Calculated properties

When N migration by the interstitial mechanism in ZnSe (zinc-blende, charge +1, unpaired electrons: 2) is calculated with RPA+ on r²SCAN's orbitals (remark: If the spin changes on the way, to 0 unpaired electrons, the barrier in r2SCAN could be as low as 0.99 eV; If the spin changes on the way, to 0 unpaired electrons, the barrier in HSE06 could be as low as 1.06 eV; In r2SCAN, in the smaller cell, this record's own spin lies at only 0.99 eV at the highest saddle of the path with 0 unpaired electrons; this method missed its lab check), the migration barrier in all three dimensions is 1.36 eV.

When InSn in P4/mmm is calculated with r2SCAN meta-GGA, the lattice parameter along the a axis is 3.200 angstrom, the length of lattice vector c is 5.258 angstrom, the density is 7.204 g/cc, the mean nearest-neighbor separation is 3.200 angstrom, the shortest Sn nearest-neighbour distance is 3.200 angstrom and the longest Sn–neighbour distance in the first coordination sphere is 3.468 angstrom.

We ran r2SCAN meta-GGA on SrMg8Ga4 in I4/mmm and found that its computed band gap is 0.00 eV.

We ran HSE06 hybrid DFT on Se2S in P1 and found that its computed E_g (direct) is 2.50 eV and its computed E_g^SOC is 2.33 eV.

We ran r2SCAN meta-GGA on β-boron trioxide in Cmc2₁ and found that its 44 component of the elastic stiffness tensor in Voigt notation is 186 GPa, its 55 component of the elastic stiffness tensor in Voigt notation is 137 GPa and its 66 component of the elastic stiffness tensor in Voigt notation is 147 GPa.

We ran HSE06 hybrid DFT on RuAgCu₂ in Pmm2 and found that its density of states within about 0.2 eV of the Fermi energy is 0.293 states/eV per atom and its average band velocity magnitude at E_F is 6.933 10⁵ m/s.

When MgAg₁₄Sn in P4/mmm is calculated with r2SCAN meta-GGA, the interband part of Im ε(ω) at a photon energy of 0.5 eV is 128, the interband part of Im ε(ω) at a photon energy of 0.75 eV is 62, the interband part of Im ε(ω) at a photon energy of 1 eV is 31, the interband part of Im ε(ω) at a photon energy of 1.25 eV is 15, the interband part of Im ε(ω) at a photon energy of 1.5 eV is 9.1 and the interband part of Im ε(ω) at a photon energy of 2 eV is 5.2.

We ran r2SCAN meta-GGA on NaYCdF₆ in P3 and found that its E_g (r2SCAN, no SOC) is 6.06 eV.

When Zr₃AuZn₃ in Imm2 is calculated with r2SCAN meta-GGA, the magnetic moment per atom is 0.21 μB/atom.

When C16 Zr₂Ni in I4/mcm is calculated with r2SCAN meta-GGA, the rigidity modulus is 17.8 GPa, the Young's modulus is 51.0 GPa, the ν is 0.43, the density is 7.29 g/cc, the modulus of hydrostatic compression is 122 GPa and the universal anisotropy is 3.5. As measured, Zr2Ni (I4/mcm) has a density of 7.234 g/cm³ (single crystal, 293 K) and a bulk modulus of 119 GPa (CuAl2 type (C16), extrapolated to 0 K). As measured, Zr2Ni (I4/mcm) has a Young's modulus of 76.82 GPa (polycrystal, film, nanoindentation).

We ran r²SCAN+rVV10 on V2MoSe4S2 in P3m1 and found that its V 3d electron count per atom (filled states) is 3.9, its centre of gravity of the occupied V 3d states with respect to the top of the valence band is -2.20 eV, its Mo 4d electron count per atom (filled states) is 5.1, its centre of gravity of the occupied Mo 4d states with respect to the top of the valence band is -3.57 eV, its Se 4p electron count per atom (filled states) is 4.3 and its centre of gravity of the occupied Se 4p states with respect to the top of the valence band is -3.08 eV.

We ran HSE12s on a MgSc₄PdCu₂(112̄0) slab in R3̄m (film 4.7 angstroms in thickness) and found that its work function Φ is 3.57 eV.